compound	space group	functional	phonon entropy at 50 K [J/(mol K)]	phonon entropy at 100 K [J/(mol K)]	phonon entropy at 200 K [J/(mol K)]	phonon entropy at 298 K [J/(mol K)]	phonon entropy at 600 K [J/(mol K)]	phonon entropy at 1000 K [J/(mol K)]	measured
BaRhRuO₆	P312	r²SCAN	20.7	56.7	128.7	189.9	324.9	434.7	-
thenardite-type Ag₂SO₄	-	r²SCAN	37.8	85.4	151.2	198.1	297.5	380.8	standard entropy = 200.4 J/(mol K) (298.15 K, evaluated compilation)